Compound	Symmetry	Case	observed	Functional	S(298.15 K) [J/(mol K)]
LiPt	P-6m2	-	-	PET-OMAD-S (machine-learned potential)	56.26
Hf2Si	I4/mcm	-	-	PET-OMAD-S (machine-learned potential)	100.83
NaYS2	R-3m	-	-	PET-OMAD-S (machine-learned potential)	122.80
CaZn2As2	P-3m1	-	-	GGA-PBEsol	177.75
MgZnSe2	P3m1	-	-	PET-OMAD-S (machine-learned potential)	143.36
NaAlSi	P4/nmm	-	-	GGA-PBEsol	84.48
Na2HgO2	I4/mmm	-	-	GGA-PBEsol	146.60
MoP	P-6m2	at 8 GPa	-	PET-OMAD-S (machine-learned potential)	39.60
AlB2-type ScB2	-	at 5 gigapascals	-	GGA-PBEsol	31.98
bromellite (BeO)	-	at 12 gigapascals	BeO (P63mc) at ambient pressure: standard entropy 14 J/(mol K) (298.15 K, evaluated compilation)	GGA-PBEsol	13.134
AuInO2	P6_3/mmc	-	-	PET-OMAD-S (machine-learned potential)	107.92
SiC	P3m1	-	SiC (phase not stated): standard entropy 3.97 cal/(mol K) (298 K)	PET-OMAD-S (machine-learned potential)	16.812
hcp Mg	P63/mmc	at 2 GPa	Mg (P63/mmc) at ambient pressure: standard entropy 32.68 J/(mol K) (298.15 K)	PET-OMAD-S (machine-learned potential)	29.64
CdZnS2	P3m1	-	-	GGA-PBEsol	133.40
CaCd2Sb2	P-3m1	-	-	GGA-PBEsol	225.75
GaAlN2	R-3m	-	-	GGA-PBEsol	58.80